Simulation summary

DFT-r2SCAN run on Cs3RbTl2F9 [P-3m1] finished: fraction of daylight transmitted by a 10-nm-thick film = 94 %, width of the energy range where the principal components of Re ε differ in sign = 0.73 eV, ⟨ε2^inter⟩ (800–2500 nm) = 0.45
DFT-HSE06 run on Ca2Pt3InAl4 [P-4m2] finished: electronic density of states near the Fermi level (within about 0.4 eV) = 0.384 states/eV per atom
DFT-r2SCAN run on SrPdSn6 [Amm2] (remark: metallic, and in good metals electrons carry most of the heat) finished: K/μ = 2.75, longitudinal elastic wave velocity (vl) = 3.08 km s⁻¹, transverse sound velocity = 1.53 km s⁻¹, average elastic wave velocity vm = 1.71 km s⁻¹, Debye characteristic temperature = 170 K, minimum lattice contribution to the thermal conductivity = 0.38 W/m-K
DFT-r2SCAN run on Ti2FePdSb2 [I-42d] finished: bulk modulus B0 = 106 GPa
DFT-r2SCAN run on Pr3WO6Cl3 [P6_3/m] finished: G = 57.2 GPa, elastic modulus (E) = 145 GPa, Poisson's ratio = 0.27, density ρ = 6.55 g/cc, bulk modulus −V(∂P/∂V) = 105 GPa, universal elastic anisotropy index = 0.14
DFT-HSE06 run on AgBiP2Se6 [R-3] finished: theoretical minimum vertical gap between the valence and conduction bands = 2.41 eV [measured: smallest direct gap 1.67 eV (20 K, micro-thermoreflectance)]
GW (G0W0@HSE06) run on BaSrO4 [C2/m] finished: theoretical Eg (direct) = 6.130 eV, median of the energy distribution of optical transitions = 13.44 eV
DFT-r2SCAN run on Zr2TaSi [P42/n], (210) surface finished: specific surface energy = 2.0 J/m2
r2SCAN+rVV10 run on NaTlTeBr6 [P-31c] finished: EFG tensor eigenvalue Vzz for Te = 0.84 ×10²¹ V/m², (Vxx − Vyy)/Vzz at the Te site = 0.00, EFG tensor eigenvalue Vzz for Br = 38.9 ×10²¹ V/m², (Vxx − Vyy)/Vzz at the Br site = 0.20, absolute value of eQV_zz/h at the bromine nucleus = 290 MHz, highest NQR transition frequency for Br = 146 MHz
r2SCAN + SOC run on K2CrSe3 [C2/c] finished: magnetocrystalline anisotropy K = 0.76 MJ/m³, MCA energy = 0.80 meV per magnetic atom, spin magnetisation = 0.14 T
DFT-PBEsol run on CsKAg2ZrS4 [P2] (remark: without LO-TO splitting) finished: top zone-centre optical mode = 373 cm⁻¹
DFT-HSE06 run on Be4Zn2Se5Te [P3m1], +0.5% (0001) biaxial strain finished: cell volume per atom = 20 Å^3/atom
r2SCAN+U and HSE06 run on Ba3NiTa2O9 [P-3m1] finished: frequency ω of the strongest infrared-active mode = 222 cm⁻¹, integrated molar absorption coefficient of the strongest IR band = 3653 km/mol, ΣI_IR = 16555 km/mol, highest polar longitudinal optical phonon frequency = 814 cm⁻¹
DFT-r2SCAN run on USnO [P4/nmm] finished: theoretical band-gap energy = 0.0 eV
DFT-r2SCAN run on Fe4Ni [I4/m] finished: G = 74.8 GPa, elastic modulus (E) = 198 GPa, Poisson's ratio = 0.32, density ρ = 8.07 g/cc, bulk modulus −V(∂P/∂V) = 185 GPa, universal elastic anisotropy index = 2.3 [measured: Fe0.8Ni0.2 (alloy, ε (hcp), P63/mmc): bulk modulus 171.8 GPa (high-pressure phase, extrapolated to zero pressure, diamond-anvil XRD)]
DFT-HSE06 run on La5LuBi2O6 [Cm] finished: enthalpy of formation = -2.9 eV per atom
DFT-r2SCAN run on LaAsO3 [P2_1/m] finished: electron eff. mass (23° off the (100) normal) = 1.0 m_0, electron m* (∥ b) = 1.2 m_0, me* at 23° from c = 2.0 m_0
DFT-r2SCAN run on TiAu2 [I4/mmm], (110) surface, ending in TiAu2 over TiAu2 finished: sphere-integrated magnetic moment of the topmost titanium atoms = 0.94 Bohr magnetons
r2SCAN+rVV10 run on lanthanum oxychloride (001) (matlockite type) covered by potassium (110) finished: interfacial distance = 3.02 Å
DFT-r2SCAN run on graţianite (Bi2MnS4) finished: enthalpy of formation = -0.6 eV per atom
r2SCAN+rVV10 run on Ca3AsCl3 [Pm-3m], for T = 300 K finished: median mean free path (MFP) of heat-conducting phonons = 17 nm, median group velocity of heat-carrying phonons = 2.7 km s⁻¹, median phonon lifetime (heat-carrying modes) = 6.7 ps
r2SCAN+rVV10 run on C8H20F4O4Te [P2_1] finished: energy offset between the first and second valence bands = 0.00 eV
DFT-HSE06 run on β-tantalum oxide nitride [P2_1/c], substitutional carbon on the nitrogen site finished: (3+/2+) triple donor level above the valence band = 1.40 eV, (3+/2+) triple donor level below the conduction band = 1.75 eV
DFT-r2SCAN run on MgIn2Ga4 [Cmmm] finished: CIELAB lightness L* = 94, CIELAB red-green coordinate a* = 0.00, yellowness (b*) = 0.00, C* (CIELAB color) = 0.00